DFT results

tetragonal BaPd6As2 (P4/mmm, #123) was studied in DFT (r2SCAN), where its imaginary dielectric function ε_2 (interband only) at 3 eV equals 8.1 and its imaginary dielectric function ε_2 (interband only) at 5 eV equals 4.5. orthorhombic Sm4GaSbS9 (Aea2, #41) was studied in DFT (LDA), where its atomic volume equals 21.4 Å³/atom. In experiments on it, the volume is 22.52 Å³/atom (293 K, diffraction). the Pb(111)–zircon-type YVO4(110) interface was studied in r²SCAN+rVV10 with HSE06 band edges, where its electron injection barrier equals 0.33 eV. Within DFT (r2SCAN), Ba2Sr4Ca3 (C2/m) is found to have an atomic volume of 53.4 Å³/atom. Within hybrid DFT (HSE06), tetragonal Ta2Pd (I4/mcm, #140) (remark: doubtful: it includes the strain energy of another functional's geometry) is found to have a formation enthalpy of -0.15 eV per atom. Tl2MnF4 (I4/mmm) was studied in r²SCAN+U, where its AFM ordering temperature (T_N) equals 29 K, its T_ord (mean field) equals 72 K, its asymptotic Curie temperature equals -76 K, its bandwidth of the spin-wave dispersion equals 7.4 meV and its maximum magnon velocity v_max equals 3.3 km s⁻¹. Hole-type charge carriers in tetragonal BaMgO2 (P4/nmm, #129) was studied in HSE06 + SOC, where its (PF/τ)_max (300 K) equals 62 ×10¹⁰ W/(m K² s), its (PF/τ)_max (600 K) equals 100 ×10¹⁰ W/(m K² s) and its (PF/τ)_max (900 K) equals 130 ×10¹⁰ W/(m K² s). Within DFT (r2SCAN), TbPtCdIn4 (P4/mmm) is found to have a bulk modulus K of 79 GPa. monoclinic RbC2O2 (C2/m, #12) was studied in DFT (r2SCAN), where its E_above_hull equals 247 meV/atom, its atomisation energy per atom equals 5.44 eV per atom and its ρ_calc equals 2.87 g/cm^3. Within DFT (r2SCAN), tetragonal Ti2TaAl9 (I4/mmm, #139) is found to have a ρ_calc of 4.58 g/cm^3, a decomposition energy (negative if stable) of 4 meV/atom and a N(E_F) of 0.26 per eV per atom. Within DD-RSH-CAM, monoclinic selenium disulfide (C2, #5) (ε = +1.5% along [010], all other strain components zero) is found to have a calculated minimum direct band gap of 3.080 eV. tetragonal Zr5Mn4Ni (P4/mmm, #123) was studied in DFT (r2SCAN), where its minimum Zr–Ni interatomic distance equals 2.77 angstrom and its minimum Zr–Mn interatomic distance equals 2.92 angstrom. Within DFT (r2SCAN), orthorhombic ZrNb2B4 (Immm, #71) is found to have an average Bader volume per Zr atom of 11.2 Å^3, an average Bader volume per Nb atom of 13.3 Å^3 and an average Bader volume per B atom of 9.7 Å^3. Within r²SCAN and r²SCAN+rVV10, tetragonal Ba2Ca2BiPO (I4mm, #107) is found to have a low-frequency dielectric constant of 21.5. monoclinic CaGa2Br4 (C2/m, #12) was studied in r²SCAN+rVV10, where its electron effective mass at 3° from the a axis equals 0.24 m₀, its electron effective mass along [010] equals 1.9 m₀ and its electron effective mass at 3° from the normal to the ab plane equals 11 m₀. Within r²SCAN+rVV10, Ba3As2 (I-42d) is found to have a number of 5p electrons per barium atom in filled states of 6.0, a barycentre of the filled part of the Ba 5p band referenced to the valence band edge E_v of -13.27 eV, a number of 4s electrons per arsenic atom in filled states of 1.8, a barycentre of the filled part of the As 4s band referenced to the valence band edge E_v of -8.87 eV, a number of 4p electrons per arsenic atom in filled states of 5.0 and a barycentre of the filled part of the As 4p band referenced to the valence band edge E_v of -0.93 eV. Within DFT (r2SCAN), triclinic Hf13S24 (P-1, #2) is found to have an atomic volume of 22.3 Å³/atom. Within r²SCAN+rVV10, the (01-1) surface of triclinic HgZn2In4Se9 (P1, #1) is found to have a surface energy per unit area of 0.52 J/m². orthorhombic Zr3GaN (Cmcm, #63) (uniaxially strained by +1% along [001]) was studied in DFT (PBEsol), where its calculated bandgap equals 0.00 eV. orthorhombic CsK2BS3 (Pmmn, #59) was studied in r²SCAN+rVV10, where its barycentre of the filled part of the S 3p band referenced to the valence band edge E_v equals -1.80 eV. monoclinic NaSr2IO6 (P2_1/c, #14) was studied in DFT (r2SCAN), where its E_above_hull equals 0.0 meV/atom, its atomisation energy per atom equals 4.28 eV per atom, its ρ_calc equals 5.14 g/cm^3 and its DFT+SOC formation energy equals -1.978 eV per atom. cubic ZnPd2Cu (Fm-3m, #225) (lattice fixed to that of MgPd2Cu) was studied in hybrid DFT (HSE06), where its DOS near E_F (about ±0.2 eV) equals 0.126 states/eV per atom. Within HSEsol, FeSi2 (P4/mmm) is found to have a lowest zone-center optical phonon frequency (negative if imaginary) of 236.3 cm^-1. Within DFT (r2SCAN), kawazulite (Bi2Te2Se) is found to have a formation enthalpy of -0.34 eV per atom. In the lab, it shows a formation enthalpy of -0.232 eV/atom.